{"formula": "Li₂InGaSe₄", "sg": "#82", "case": "at a pressure of 6 GPa", "xc": "DFT-r2SCAN", "lowest q = 0 optical phonon frequency ν_opt (minus sign if imaginary) [cm^-1]": 57.93, "ε∞ (isotropic average)": 5.543, "mean long-wavelength refractive index": 2.354, "Δn (ne − no)": 0.052}
{"formula": "La₂Pd₄Al₅", "sg": "#69", "xc": "DFT-r2SCAN", "optical reflectivity R at 450 nm [%]": 45, "optical reflectivity R at 550 nm [%]": 50, "optical reflectivity R at 633 nm [%]": 53, "optical reflectivity R at 650 nm [%]": 53}
{"formula": "W₃Co₂Al₃", "sg": "#189", "xc": "SOGGA", "cell volume per atom [Å^3/atom]": 14.0}
{"formula": "Ba₂Ti₂O₅", "sg": "#74", "xc": "r²SCAN+U", "(ρλ)_max (worst transport axis) [×10⁻¹⁶ Ω m²]": 642, "current spin polarization [%]": 100}
{"formula": "Ta₂Co₃Ir", "sg": "#166", "xc": "DFT-PBEsol", "formation enthalpy [eV atom⁻¹]": -0.31}
{"formula": "CuInSeS", "sg": "#24", "xc": "DD-r²SCANH with spin-orbit coupling", "theoretical energy gap [eV]": 0.77, "lab value": "CuInSeS (alloy, I-42d): band gap 1.2 eV"}
{"formula": "PtH₁₄C₁₀O₄", "sg": "#2", "xc": "r²SCAN+rVV10", "theoretical energy gap [eV]": 2.56}
{"formula": "Ba₃Zn₂In₄", "sg": "#12", "xc": "DFT-r2SCAN", "imaginary dielectric function ε2 (interband only) at 3 eV": 14, "imaginary dielectric function ε2 (interband only) at 5 eV": 3.6}
{"formula": "SrY2Si3O10", "sg": "P-1", "case": "electrons", "xc": "HSE06 + spin-orbit coupling", "300 K Seebeck coefficient when doped to 1e+18 carriers per cubic centimeter [μV K⁻¹]": -398, "300 K Seebeck coefficient when doped to 1e+19 carriers per cubic centimeter [μV K⁻¹]": -208, "300 K Seebeck coefficient when doped to 1e+20 carriers per cubic centimeter [μV K⁻¹]": -66}
{"formula": "C₈H₂₂I₄N₂Pb", "sg": "#14", "xc": "r²SCAN+rVV10", "stiffness matrix element C44 [GPa]": 7.2, "stiffness matrix element C55 [GPa]": 7.7, "stiffness matrix element C66 [GPa]": 2.6, "stiffness matrix element C15 [GPa]": 1.8, "stiffness matrix element C25 [GPa]": -1.8, "stiffness matrix element C35 [GPa]": 2.1}
{"formula": "TbRuGa₃", "sg": "#221", "xc": "DFT-r2SCAN", "5d-projected electron count per Tb site in the occupied bands": 2.4, "centre of gravity of the occupied Tb 5d states with respect to the Fermi energy [eV]": -2.69, "4d-projected electron count per Ru site in the occupied bands": 7.4, "centre of gravity of the occupied Ru 4d states with respect to the Fermi energy [eV]": -2.06, "4s-projected electron count per Ga site in the occupied bands": 1.0, "centre of gravity of the occupied Ga 4s states with respect to the Fermi energy [eV]": -6.59}
{"formula": "ZrIr₂Zn", "sg": "#123", "xc": "DFT-r2SCAN", "formation enthalpy [eV atom⁻¹]": -0.73}